When GdMn2H6 in No. 216 is calculated with DFT (r2SCAN), the net magnetization is 0.00 Bohr magnetons per atom.

When a two-dimensional structure of WS3 in No. 130 (2L) is calculated with r2SCAN+D3(BJ), the energy of cleavage is 0.37 J/m2.

We ran optB86b-vdW on K2PtAs2 in Cmmm and found that its mass per unit volume is 5.17 g cm⁻³ and its DOS(E_F) is 0.682 per eV per atom.

We ran DFT (r2SCAN) on K8Cu2Mo3O16 in No. 1 and found that its mass per unit volume is 2.98 g cm⁻³, its decomposition energy (negative if stable) is 49 meV per atom and its energy of cohesion is 4.58 eV per atom.

When Rb2PdSb2 in No. 63 (NM calculation) is calculated with r2SCAN+rVV10, the mass per unit volume is 4.99 g cm⁻³ and the energy of cohesion is 2.91 eV per atom.

When CoMoAs2O6 in No. 122 is calculated with r2SCAN+U, the net magnetization is 0.00 Bohr magnetons per atom.

We ran PET-OMat-S (machine-learned potential) on TiSi2C3 in No. 156 and found that its C44 is 39.78 GPa, its Poisson's ratio (Voigt–Reuss–Hill average) is 0.300, its longitudinal wave velocity of the polycrystalline aggregate is 9.349 km s⁻¹, its v_t (polycrystal) is 4.995 km s⁻¹ and its Debye temperature (elastic) is 737.2 K.

We ran DFT (r2SCAN) on ZrBe2Ge2 in No. 164 and found that its volume per atom is 15.7 Å3/atom.

When ordered Cs0.5K0.5TaSe3 in No. 8 is calculated with r2SCAN+rVV10, the mass per unit volume is 5.80 g cm⁻³, the decomposition energy (negative if stable) is 5 meV per atom and the energy of cohesion is 4.59 eV per atom.

When B3 AlAs (-0.8% [001] uniaxial strain) is calculated with PET-OMAD-S (machine-learned potential), the volume per atom is 22.8 Å3/atom. In the lab, unstrained AlAs (F-43m) shows a volume of 22.67 Å³/atom (diffraction).

When Pt2InS3 in No. 164 is calculated with DFT (r2SCAN), the volume per atom is 19.5 Å3/atom.

When (NH4)2B4O7·H2O in C2 is calculated with r2SCAN+rVV10, the calculated energy gap is 4.21 eV.

When C6H2O2Cl2 in No. 14 is calculated with r2SCAN+D4, the volume per atom is 13.1 Å3/atom. In experiments on it, the volume is 13.34 Å³/atom (90 K, diffraction).

We ran AM05 on the ordered TaAs0.5P0.5(11-20) surface in No. 187 (film 8.3 angstroms in thickness) and found that its calculated energy gap is 0.00 eV.

We ran r2SCAN+rVV10, averaged at 300 K on In2IBr in Pmmn and found that its mean hole effective mass m_h* is 0.27 m_e.

We ran AM05 on sphalerite-type CdTe and found that its volume per atom is 34.7 Å3/atom. When it is measured, the volume is 34.01 Å³/atom (diffraction).

We ran MACE-MPA-0 (machine-learned potential) on RhCd2 in No. 123 ((001) biaxial strain, ε = +0.8%) and found that its lowest zone-center optical phonon frequency (negative if imaginary) is 80.92 cm⁻¹.

We ran DFT (r2SCAN) on Na3Y(BO3)2 in No. 19 and found that its volume per atom is 12.2 Å3/atom. Measurements on Na3Y(BO3)2 (P21/c) find a volume of 12.17 Å³/atom (diffraction).

When ScCu (B2) with Cu richness of 0.2 is calculated with PBE (five facets), the contribution of {100} facets to the total surface area is 33.3 %, the average electronic work function (EWF) is 3.28 eV and the avg. surface stress is 0.997 N/m.

We ran DFT (r2SCAN) on KN2(NH2) in No. 67 and found that its volume per atom is 17.9 Å3/atom.

When PdGe2Se2S2 in No. 10 is calculated with r2SCAN+rVV10 (remark: without LO-TO splitting), the highest Γ-point phonon frequency is 384 cm⁻¹.

When Zr2HfC3 in No. 139 is calculated with PET-OMAD-S (machine-learned potential), the modulus of rigidity (Hill average) is 145.8 GPa, the Young's modulus E in the Hill approximation is 360.4 GPa, the C11 is 416.6 GPa, the C12 is 175.6 GPa, the C13 is 90.49 GPa and the C33 is 498.3 GPa.

When MgAu9 in No. 10 is calculated with DFT (r2SCAN), the mass per unit volume is 17.02 g cm⁻³ and the decomposition energy (negative if stable) is 43 meV per atom.

When Na7Fe2O2Cl9 in No. 12 is calculated with r2SCAN+U, the mass per unit volume is 2.34 g cm⁻³ and the decomposition energy (negative if stable) is 64 meV per atom.

When ThCr2Si2-type BaPd2As2 in No. 139 is calculated with DFT (LDA), the DOS near E_F (about ±0.2 eV) is 0.428 states/eV per atom.

We ran r2SCAN+rVV10 on Ca3AsI3 in No. 214 and found that its mass per unit volume is 4.04 g cm⁻³, its decomposition energy (negative if stable) is -20 meV per atom and its energy of cohesion is 3.77 eV per atom.

We ran DFT (r2SCAN) on Na3Al(BO3)2 in No. 147 and found that its formation energy per atom is -2.51 eV per atom.

We ran r2SCAN+D3(BJ) on ZrCl3 in No. 193 ((0001) biaxial strain, ε = +1.6%) and found that its lattice parameter a is 6.445 Å, its lattice parameter c is 5.997 Å, its mass per unit volume is 3.042 g cm⁻³, its average nearest-neighbour interatomic distance is 2.545 Å, its shortest Zr–neighbor distance in the first coordination shell is 2.545 Å and its maximum first-shell Zr–neighbour separation r_max is 2.545 Å. As measured, unstrained ZrCl3 (P63/mcm) has a = 6.384, c = 6.134 Å (powder, Guinier X-ray diffraction). As measured, unstrained ZrCl3 (hexagonal) has a density of 3 g/cm³.

We ran PET-OMAD-S (machine-learned potential) on Ba3Al3Si2GeH3 in No. 146 and found that its formation energy per atom is -0.50 eV per atom.

We ran PET-MAD-S 1.6 (machine-learned potential) on the ordered ZnSe0.5Te0.5(11-20) surface in No. 160 (film 6.3 angstroms in thickness) and found that its surface energy σ is 0.39 J/m2.

We ran hybrid DFT (HSE06) on Ba3ReO2N3 in No. 12 and found that its calculated minimum vertical gap between the valence and conduction bands is 3.17 eV.

When NaTlO in R3m is calculated with r2SCAN, of the electrons alone, at long wavelengths, the birefringence Δn is 0.448 and the refractive index (RI) is 2.432.